Computed values

Within DFT (r2SCAN), CuPd2Se2 in Ibam, orthorhombic is found to have a calculated band gap of 0.00 eV.
Within GW (G0W0@PBE), Mo2SSe3 in P3m1 is found to have a calculated band gap of 1.16 eV.
Within rev-vdW-DF2, NbBSe in R-3m, rhombohedral is found to have a calculated band gap of 0.00 eV.
Within hybrid DFT (HSE06), CsPuWO6 in Imma, orthorhombic is found to have a calculated band gap of 2.34 eV.
Within hybrid DFT (HSE06), BaCa3O4 in Cmmm, orthorhombic is found to have a calculated band gap of 4.28 eV.
Within hybrid DFT (HSE06), Sr4Sn3O10 in I4/mmm (+2.4% biaxial strain in the (100) plane, other dimensions held) is found to have a calculated band gap of 3.00 eV.
LiLaPaN3 in Cmcm, orthorhombic was studied in hybrid DFT (HSE06), where its calculated band gap equals 2.12 eV.
Zr3TiO in Pm-3m, cubic was studied in hybrid DFT (HSE06), where its calculated band gap equals 0.00 eV.
Within hybrid DFT (HSE06), Ba2MgCu3Sb2P2 in Pmm2, orthorhombic ((1+1) SL) is found to have a calculated band gap of 0.00 eV.
Within hybrid DFT (HSE06), BaSr3Te4 in Pm-3m, cubic is found to have a calculated band gap of 2.39 eV.
PdNiSn in P42/mmc, tetragonal was studied in DFT (PBEsol), where its calculated band gap equals 0.00 eV.
C4H12N6NiS2 in P21/c, monoclinic was studied in hybrid DFT (HSE06), where its calculated band gap equals 3.63 eV.
spinel Co2FeS4 was studied in hybrid DFT (HSE06), where its calculated band gap equals 1.40 eV.
Mg3CdZn4Te8 in P3m1, trigonal was studied in DD-r2SCANH, where its calculated band gap equals 2.37 eV.
Tl2BiPuSe4 in P2/m, monoclinic was studied in hybrid DFT (HSE06), where its calculated band gap equals 1.21 eV.
Within TPSSh, LiAgB2S4 in I-4, tetragonal (remark: doubtful: the run may have ended in a false, metastable or unconverged electronic or spin state) is found to have a calculated band gap of 2.78 eV.
Within DFT (r2SCAN), BaPbP2O7 in Pnma, orthorhombic is found to have a calculated band gap of 5.08 eV.
Hf5ZrO6 in P-6, hexagonal was studied in HISS (remark: doubtful), where its calculated band gap equals 0.30 eV.
Within hybrid DFT (HSE06), La2ZnVO6 (11-20) in R-3, rhombohedral (5.6 Å thick layer) is found to have a calculated band gap of 3.16 eV.
BaSr2BPO3 in P63mc, hexagonal was studied in DFT (r2SCAN), where its calculated band gap equals 2.60 eV.
Sc3RhGa3Si2 (10-10) in P-62m, hexagonal (5.7 Å thick layer) was studied in DFT (PBEsol), where its calculated band gap equals 0.00 eV.
Within DFT (r2SCAN), CuCd2GaTe4 in I-4, tetragonal is found to have a calculated band gap of 0.72 eV.
Within RPBE, CaSnSiO5 in C2/c is found to have a calculated band gap of 3.11 eV.
Within hybrid DFT (HSE06), Hf6NiSb2 in P-62m, hexagonal (at the lattice parameters of Hf6NiGa2) is found to have a calculated band gap of 0.00 eV.
Within vdW-DF-C09, NbMoB in Cmcm is found to have a calculated band gap of 0.00 eV.
Within hybrid DFT (HSE06), TlPO4 in Cmcm, orthorhombic is found to have a calculated band gap of 2.57 eV.
TaMoTe4 in Pmma, orthorhombic was studied in hybrid DFT (HSE06), where its calculated band gap equals 0.00 eV.
When SrS (Fm-3m) is measured, the band gap is 4.1 eV. NaCl-type SrS (structure from r2SCAN with the rVV10 vdW correction) was studied in r2SCANh, where its calculated band gap equals 3.49 eV.
Within r2SCAN+U, Ca3Co2O5 in Pmn21 is found to have a calculated band gap of 1.80 eV.
Within DFT (r2SCAN), NaLi3O2 in P-4m2, tetragonal is found to have a calculated band gap of 4.80 eV.
Zn3AsI3 in Pm was studied in r2SCAN+rVV10, where its calculated band gap equals 2.02 eV.
Na2MoCl6 in R-3, rhombohedral was studied in r2SCAN+U+rVV10, where its calculated band gap equals 1.13 eV.